Computed values

rock-salt strontium telluride [Fm-3m], on the r2SCAN+rVV10 structure | HISS | computed Eg (direct): 3.57 eV [experiment: smallest direct gap = 3.6 eV (optical spectroscopy)]
Sr5La6Nb4O24 [I41/a], (1 0 0) surface plane | DFT (r2SCAN) | specific surface energy: 1.02 J/m²
silicon phosphide (SiP) [R-3m], electrons in the conduction band | HSE06 + spin-orbit coupling | peak relaxation-time-normalized power factor at 300 K with S at least 100 μV K⁻¹ in absolute value: 28 ×10¹⁰ W/(m K² s)
tetragonal PbTiO3(210)/β-BeO2H2(011) stack | r2SCAN+rVV10 with HSE06 band edges | VBO (PbTiO3 relative to BeO2H2): 1.68 eV | CBO (PbTiO3 relative to BeO2H2): -3.07 eV
ordered Ga1.5Al0.5O3 [P-1], interstitial magnesium (Mg(i)) | r2SCAN, against HSE06's band edges | donor ionisation energy (EC − ED): 0.62 eV | deepest defect transition level, from the nearer of the VBM and CBM: 0.62 eV
VMn2Zn [P4/mmm] | DFT (r2SCAN) | resistivity–mean free path product along the worst axis: 785 ×10⁻¹⁶ Ω m²
SrCu2Se2 [P-3m1] | DFT (r2SCAN) | in-plane (ab) hole effective mass: 0.50 m0 | effective mass of holes in the c direction: 1.2 m0
ScPd4Au3 [I4/mmm] | DFT (r2SCAN) | computed electronic band gap: 0.00 eV
tetragonal TaO2(100) on top of chalcopyrite CuAlTe2(110) | r2SCAN+rVV10 | shortest nearest-neighbour distance across the interface: 1.80 Å | interface dipole potential: 0.308 eV
Ca3Ni2Pd7 [R-3m] | DFT (r2SCAN) | G: 42.6 GPa | Young modulus: 113 GPa | Poisson's ratio: 0.33 | density: 7.73 g/cc | bulk modulus: 111 GPa | AU: 0.53
La3Cu2Ag4 [C2/m] | DFT (r2SCAN) | C11: 84.8 GPa | C12: 65.0 GPa | C13: 46.9 GPa | C22: 103 GPa | C23: 62.7 GPa | C33: 83.9 GPa
FrCaBiCl6 [P312] | r2SCAN+rVV10 | V/N: 37.2 A^3/atom
C14 HfAl2 | r2SCAN+rVV10 | E_coh: 5.24 eV per atom
gallium phosphide (GaP), zinc-vacancy pair (Zn(Ga)–Vac(Ga)) | DFT (r2SCAN) (remark: Zn_Ga–v_Ga can rearrange into a lower defect; v_Ga can rearrange into a lower defect) | binding energy Eb (positive = bound) for (Zn(Ga)–Vac(Ga))³⁻ formed from Zn(Ga)¹⁻ + Vac(Ga)²⁻: -0.42 eV | binding energy Eb (positive = bound) for (Zn(Ga)–Vac(Ga))⁴⁻ formed from Zn(Ga)¹⁻ + Vac(Ga)³⁻: -0.99 eV
AuAlSnSe4 [C2], C2 order | B1WC | median photon energy of the optical transitions: 4.211 eV
CuAuAl2Se4 [I-4], at 2 GPa | DFT (r2SCAN) | direction-averaged hole mass mh (harmonic mean): 0.481 m0
Ca6IrZn2 [P21/c] | DFT (r2SCAN) | N_3d(EF) of Ca in states/(eV·Ca atom): 0.46 | N_5d(EF) of Ir in states/(eV·Ir atom): 0.19 | N_3d(EF) of Zn in states/(eV·Zn atom): 0.003
BaNiBi2 [Cmcm] | PET-OMat-S (machine-learned potential) | V/N: 29.6 A^3/atom
CsK2Cu3As2 [R-3m] | r2SCAN+rVV10 | effective mass of electrons in the (001) plane: 0.32 m0 | electron effective mass me* along the c direction: 0.47 m0
TaWTi2S8 [P3m1] | r2SCAN+rVV10 (remark: doubtful: it includes the strain energy of another functional's geometry) | enthalpy of formation: -1.25 eV per atom
Tl4AgNp3S8 [R-3m] | r2SCAN+rVV10 | enthalpy of formation: -1.20 eV per atom
4H-silicon carbide, +3% shear strain between [0001] and [1-100] | Tersoff (force field) | E(ε) − E(0): 4.639 meV/atom | shear stress τ: 4.779 GPa
BaTa2S6 [C2/m], +1% biaxial strain in the (100) plane | DFT (r2SCAN) | V/N: 27.4 A^3/atom
trithiazyl trifluoride (N3S3F3) [R-3] | hybrid DFT (HSE06) | computed electronic band gap: 5.46 eV